Calculated properties

formula & symmetry & theory & result & experiment \\
\hline
Tm₂CuB₄O₁₀ & P2₁/c & r²SCAN & lattice vibrational free energy at 50 K 103 meV/atom; lattice vibrational free energy at 100 K 102 meV/atom; lattice vibrational free energy at 200 K 96 meV/atom; lattice vibrational free energy at 298 K 86 meV/atom; lattice vibrational free energy at 600 K 25 meV/atom; lattice vibrational free energy at 1000 K -105 meV/atom & - \\
Na₂Cu₂HfSe₄ & C2/m & r2SCAN + spin-orbit coupling & r2SCAN-calculated gap including spin-orbit effects 0.08 eV & - \\
K2NpO4(O2) & C2/m & r²SCAN & m_e* at 9° from c 14 m_0; electron eff. mass (9° off the (100) normal) 24 m_0 & - \\
NiCuAl₂ & P-6m2 & r2SCAN+rVV10 & enthalpy of formation -0.30 eV/atom & - \\
MgCu₄Ga & F-43m & r²SCAN & enthalpy of formation -0.09 eV/atom & - \\
costibite CoSbS & Pmn21 & HSE06 + spin-orbit coupling & undoped a-axis Seebeck coefficient at 300 K 601 μV K⁻¹; undoped a-axis Seebeck coefficient at 600 K 362 μV K⁻¹; undoped a-axis Seebeck coefficient at 900 K 268 μV K⁻¹; intrinsic Seebeck coefficient along the b axis at 300 K 48 μV K⁻¹; intrinsic Seebeck coefficient along the b axis at 600 K -30 μV K⁻¹; intrinsic Seebeck coefficient along the b axis at 900 K -92 μV K⁻¹ & - \\
CuB2C8N8 & C2/m & r2SCAN+rVV10 & m_e* along b 5.8 m_0 & - \\
iridium & R-3m & GFN1-xTB (tight binding) & lowest optical phonon frequency at Γ (imaginary shown as negative) 54.89 cm^-1 & - \\
GdMn12 & Imm2 & r²SCAN & ε′(633 nm) 2.2; optical dielectric constant (imaginary part, 633 nm) 17 & - \\
HgInGaTe₄ & I-4 & r2SCAN+rVV10 & enthalpy of formation -0.37 eV/atom & - \\
La₃Ni₂B₂N₃ & I4/mmm & r²SCAN & volume per atom 14.1 Å3/atom & volume 14.38 Å³/atom (diffraction) \\
LuAgTe2 & P-3m1 & r2SCAN+rVV10 & electron effective mass m* 0.51 m_0 & - \\